GdLu2Al5O12 [I4_1/acd] / an estimate of Ce³⁺'s light (PBEsol ΔSCF and a learned potential's force constants, scaled to measurement) / est. Ce(III) 5d-to-4f transition energy in emission: 2.54 eV
K5La4HO8 [P-1], site: La1 / an estimate of Ce³⁺'s light (PBEsol ΔSCF and a learned potential's force constants, scaled to measurement) / est. Ce(III) 5d-to-4f transition energy in emission: 1.21 eV